DFT results

Task: estimate the r²SCANh result for Ca6SnO8 [No. 225].
Answer: volume 14.3 Å3/atom

Q: What does r²SCAN+rVV10 give for RbSrTmBr6 [P-31c]?
A: The volume is 38.2 Å3/atom.

Q: What does PBEsol give for CaPb3 [No. 221] (under biaxial strain of -1% in the (001) plane)?
A: The volume is 28.6 Å3/atom.
In the lab, unstrained CaPb3 (Pm-3m) shows a volume of 29.25 Å³/atom (diffraction).

Task: estimate the r²SCAN result for Ag2ZrF8 [No. 164].
Answer: volume 15.1 Å3/atom

Q: What does r²SCAN+rVV10 give for Ba3Si2As4 [C2/c]?
A: The volume is 28.5 Å3/atom.
Experiment gives it a volume of 30.00 Å³/atom (diffraction).

Task: estimate the HSEsol+SOC result for Cs2AuCdI [P4/nmm] (at 4 GPa).
Answer: volume 33.8 Å3/atom

Task: estimate the r²SCAN+rVV10 result for C28H32CdN2O4P2S4 [No. 2].
Answer: volume 10.7 Å3/atom

Task: estimate the r²SCAN result for SrZn3Al4 [P4/mmm].
Answer: volume 19.2 Å3/atom

Q: What does SCAN give for CaO2 [Immm] (-2.25% biaxial strain in the (100) plane)?
A: The volume is 12.3 Å3/atom.

Q: What does r²SCAN give for MoMnFeAl [No. 99]?
A: The volume is 13.8 Å3/atom.

Q: What does HSE06 give for ZrGeO4 [No. 141]?
A: The volume is 11.7 Å3/atom.
In experiments on ZrGeO4 (I41/a), the volume is 10.41 Å³/atom (diffraction).

Task: estimate the r²SCAN+rVV10 result for BaLaAs2S6 [No. 14].
Answer: volume 24.6 Å3/atom

Task: estimate the PBEsol result for TiW2NbC2 [No. 6].
Answer: volume 12.7 Å3/atom

Task: estimate the r²SCAN+rVV10 result for Na8HgTe4 [No. 123].
Answer: volume 30.2 Å3/atom

Q: What does PBEsol give for Sc2V2AsP3O16 [No. 8] (FM)?
A: The volume is 11.4 Å3/atom.

Task: estimate the LAK result for Ca4LaO(BO3)3 [No. 8].
Answer: volume 13.1 Å3/atom
Experimentally, Ca4LaO(BO3)3 (Cm) has a volume of 13.01 Å³/atom (diffraction).

Task: estimate the r²SCAN result for AgZnAlSe3 [Cc].
Answer: volume 24.0 Å3/atom

Task: estimate the r²SCAN result for Ga2Al3Sb2P3 [Cm].
Answer: volume 23.5 Å3/atom

Task: estimate the HSE06 result for Na3LiO2 [P-4m2].
Answer: volume 12.6 Å3/atom

Task: estimate the r²SCAN result for ScHf3Zr4N8 [R-3m].
Answer: volume 11.8 Å3/atom

Task: estimate the r²SCAN+rVV10 result for CoTeSe [P3m1].
Answer: volume 20.1 Å3/atom

Task: estimate the PBEsol result for TiGeO4 [No. 82].
Answer: volume 20.7 Å3/atom

Q: What does r²SCAN give for SrPtIn4 [Cmcm]?
A: The volume is 24.6 Å3/atom.

Task: estimate the r²SCAN+rVV10 result for Tl4Y3PaTe8 [No. 166].
Answer: volume 34.4 Å3/atom

Q: What does r²SCAN give for TaCoB [No. 59]?
A: The volume is 10.8 Å3/atom.

Q: What does SevenNet-l3i5 (machine-learned potential) give for V8O15 [P-1]?
A: The volume is 10.6 Å3/atom.
Experimentally, V8O15 (P-1) has a volume of 9.90 Å³/atom (diffraction).

Q: What does r²SCAN+U give for Li2CdNiF6 [R3]?
A: The volume is 11.0 Å3/atom.

Q: What does r²SCAN+rVV10 give for Cs2PaNpSe6 [No. 225]?
A: The volume is 33.3 Å3/atom.

Q: What does r²SCAN+rVV10 give for Er(IO3)3·2H2O [P-1]?
A: The volume is 12.2 Å3/atom.

Q: What does r²SCAN+U give for Al2O3 [No. 12]?
A: The volume is 8.8 Å3/atom.
In experiments on Al2O3 (C2/m), the volume is 9.37 Å³/atom (diffraction).

Q: What does r²SCAN+rVV10 give for Zr3Sn2Se8 [C2/m]?
A: The volume is 27.6 Å3/atom.

Q: What does r²SCAN give for MgGaAlO4 [No. 91]?
A: The volume is 9.6 Å3/atom.